Calculated properties

orthorhombic F₃Y (#62) by HSE06+D3 -> highest zone-centre vibrational wavenumber from HSE06, excluding the LO shift 518 1/cm, HSE06 intensity of the strongest IR band as a share of the total IR intensity 21 %, HSE06 IIR of the most intense line 274 km/mol per formula unit, HSE06 total integrated infrared absorption intensity per unit volume 27.01 km/mol per Å³, HSE06 frequency of the most intense IR mode 257 1/cm [measured: highest zone-centre phonon = 514 cm⁻¹ (295 K, polarized Raman)]